monoclinic Pd$_2$Pt$_4$Bi intermetallic (C2/m, #12) by r²SCAN -> imaginary dielectric function ε$_2$ (interband only) at 3 eV 12, imaginary dielectric function ε$_2$ (interband only) at 5 eV 6.4
orthorhombic zinc chromium oxide (ZnCrO$_4$) (Cmcm, #63), (011) face by HSE06, as a correction to r2SCAN+rVV10 -> surface HSE06-calculated ionization energy (IE) 8.91 eV, electron affinity χ of the lowest-energy surface calculated with HSE06 5.56 eV
rock-salt SrO (Fm$\bar{3}$m, #225), temperature: 300 by r²SCAN -> maximum directional lattice thermal conductivity at 300 K from the Boltzmann transport equation with r2SCAN 13.35 W/m-K, Tr(κ$_L$)/3 of the isotopically pure material at 300 K (BTE, r2SCAN functional) 13.40 W/m-K, 4ph share of heat-carrying phonon scattering at T = 300 K in r2SCAN 12.1 %, phonon mean free path at which the normalized cumulative κ$_L$ reaches 0.5 (BTE with r2SCAN, T = 300 K) 99.1 nm, r2SCAN phonon thermal conductivity in the a direction at 300 K from Boltzmann transport theory 13.35 W/m-K, b-axis κ$_l$ at T = 300 K obtained by solving the BTE with the r²SCAN functional 13.35 W/m-K; vs experiment: thermal conductivity 10 W/(m K) (300 K)
M-NbGdO$_4$ by HSE06 -> calculated VBM–CBM gap 5.25 eV; vs experiment: band gap 4.93 eV (monoclinic fergusonite, powder, UV-vis diffuse reflectance)
orthorhombic Sc$_2$SeS$_2$ (Immm, #71), sulfur self-interstitial by r2SCAN with HSE06 band edges -> E(0/-1) - E$_{VBM}$ 1.96 eV, E$_{CBM}$ - E(0/-1) 0.17 eV
rhombohedral perovskite AlLaO$_3$, defect pair of a magnesium atom occupying an aluminum lattice site and a magnesium atom occupying an aluminum lattice site by PBE0 (remark: the host may rearrange around Mg_Al–Mg_Al(0); a level of Mg_Al–Mg_Al may be missing) -> binding energy E$_b$ (Mg$_\text{Al}$[0] + Mg$_\text{Al}$[0] -> (Mg$_\text{Al}$-Mg$_\text{Al}$)[0], isolated defects minus complex) 0.47 eV
tetragonal Cu$_3$Sr$_2$O$_4$I$_2$ (I4/mmm, #139) by r2SCAN shifted to the HSE06 gap -> static refractive index n(0) 2.12, electronic contribution to the dielectric constant 4.50, index of refraction n for 589 nm light 2.31, birefringence in the long-wavelength limit 0.345, 589 nm birefringence 0.558, direct absorption onset at α = 1 μm⁻¹ 2.69 eV
Pm-3m BaZrO3(100) on P4/nmm NdSF(001) by r2SCAN+rVV10 -> W$_{sep}$ 1.03 J/m², shortest nearest-neighbour distance across the interface 2.37 Å, interface dipole potential step ΔV -2.06 eV
trigonal gold indium antimonide (Au$_2$In$_2$Sb) (P$\bar{3}$m1, #164) by AM05 -> density of states within about 0.4 eV of the Fermi energy 0.400 states/eV per atom
cubic beryllium zinc sulfide (BeZn$_3$S$_4$) (P$\bar{4}$3m, #215), [001] axis strained uniaxially by -0.8% by LDA (remark: without LO-TO splitting) -> maximum zone-center phonon frequency (no LO-TO splitting) 524 1/cm
orthorhombic VRuPt$_2$ intermetallic (Pmmn, #59) by r2SCAN + SOC -> V orbital magnetic moment (spin quantization axis along c) 0.012 Bohr magnetons, orbital magnetic moment of vanadium with spins along the b axis 0.000 Bohr magnetons
tetragonal iron silicide (Fe$_2$Si$_3$) (P$\bar{4}$c2, #116) by r²SCAN -> electron density-of-states effective mass 1.5 mₑ, effective density of states at the conduction band edge at 300 K 4.5e+19 cm⁻³, energy distance to the next-lowest conduction band with the same spin orientation 0.06 eV, absolute energy difference between the majority- and minority-spin conduction band edges 0.11 eV, m$_h$ 0.49 mₑ, hole density-of-states effective mass 0.36 mₑ
glassy (SnO$_2$)$_{0.532}$(In$_2$O$_3$)$_{0.156}$(ZrO$_2$)$_{0.312}$ by r2SCAN+rVV10 (remark: a learned potential made the glass) -> harmonic lattice specific heat C$_V$ at 100 K 0.162 J/(g K), harmonic lattice specific heat C$_V$ at 150 K 0.244 J/(g K), harmonic lattice specific heat C$_V$ at 200 K 0.308 J/(g K), harmonic lattice specific heat C$_V$ at 250 K 0.356 J/(g K), harmonic lattice specific heat C$_V$ at 300 K 0.390 J/(g K), harmonic lattice specific heat C$_V$ at 400 K 0.434 J/(g K)
orthorhombic Y$_3$Rh$_4$Zn$_4$ intermetallic (Immm, #71) by r²SCAN -> N_4d(E$_F$) of Y in states/(eV·Y atom) 0.47, N_4d(E$_F$) of Rh in states/(eV·Rh atom) 0.36, N_3d(E$_F$) of Zn in states/(eV·Zn atom) 0.010
monoclinic V$_4$Zr$_2$Si$_3$C$_3$ (C2/c, #15) by r²SCAN -> imaginary dielectric function ε$_2$ (interband only) at 0.5 eV 82, imaginary dielectric function ε$_2$ (interband only) at 0.75 eV 63, imaginary dielectric function ε$_2$ (interband only) at 1 eV 47, imaginary dielectric function ε$_2$ (interband only) at 1.25 eV 34, imaginary dielectric function ε$_2$ (interband only) at 1.5 eV 25, imaginary dielectric function ε$_2$ (interband only) at 2 eV 18
double perovskite TaScBa$_2$O$_6$ (Fm$\bar{3}$m, #225), conduction electrons by HSE06 + SOC -> max. power factor/τ (Seebeck magnitude ≥ 100 μV/K, T = 300 K) 13 ×10¹⁰ W/(m K² s)
rhombohedral Ni$_3$Se$_2$ by HSEsol -> calculated VBM–CBM gap 0.00 eV
monoclinic Tl$_6$TeI$_2$Cl$_2$ (C2/m, #12) by r2SCAN+rVV10 -> mean Tl Bader volume 32.2 Å3, mean Te Bader volume 43.6 Å3, mean I Bader volume 46.1 Å3, mean Cl Bader volume 29.8 Å3
chalcopyrite-type CuPN$_2$ (110)/orthorhombic indium vanadate (001) junction by r2SCAN+rVV10 with HSE06 band edges -> hole barrier from CuPN$_2$ into InVO$_4$ 2.17 eV, electron barrier from InVO$_4$ into CuPN$_2$ 0.81 eV
Cu2ZnO4 (Fd-3m) by r²SCAN -> elastic constant C$_{11}$ 252 GPa, elastic constant C$_{12}$ 152 GPa, elastic constant C$_{44}$ 87.7 GPa
tetragonal BaSr$_4$Mg intermetallic (P4/mmm, #123) by r²SCAN -> lightness (L*) 81, a* (CIELAB colour) 3, CIELAB b* (+ yellow, − blue) 10, chroma in the CIE L*a*b* colour space 10
monoclinic potassium holmium scandium sulfide (K$_2$HoScS$_4$) (P2/m, #10) by r²SCAN -> conduction-band effective mass along b 0.60 mₑ, conduction-band effective mass at 2° from the a axis 0.78 mₑ, effective electron mass at 2° to the ab-plane normal 1.1 mₑ
rutile HfO$_2$ (P4$_2$/mnm, #136), (001) biaxial strain, ε = +1% by PBEsol -> E$_{strained}$ − E$_{unstrained}$ 2.687 meV per atom, mean in-plane normal stress in the tension-positive convention 3.745 GPa
tetragonal In$_2$ZnGeN$_4$ (I$\bar{4}$2m, #121), interstitial sulfur atom by r²SCAN -> V(host + one S atom) − V(host) 20.4 Å3, change in the cell's net magnetic moment due to a single sulfur interstitial 0.00 Bohr magnetons